Computed values

- NbB2 in R-3m: r2SCAN lowest optical phonon at the zone centre (negative if imaginary) 331.2 cm⁻¹, mean linear thermal expansion coefficient at 300 K 4.738 10⁻⁶/K, thermal expansion coefficient across the c axis at 300 K 4.912 10⁻⁶/K, thermal expansion coefficient along the c axis at 300 K 4.390 10⁻⁶/K, mean Grüneisen parameter at 300 K 1.184, heat capacity at constant pressure at 300 K 54.09 J/(mol K) [lab value: NbB2 (P6/mmm): linear thermal expansion coefficient 8 10⁻⁶/K, linear thermal expansion coefficient 5.51 10⁻⁶/K (polycrystal, in the basal plane, 298 to 1023 K, high-temperature X-ray diffraction), linear thermal expansion coefficient 8.5 10⁻⁶/K (powder, along c, 300 K, high-temperature X-ray diffraction); NbB2 (hexagonal, P6/mmm): heat capacity 48 J/(mol K)]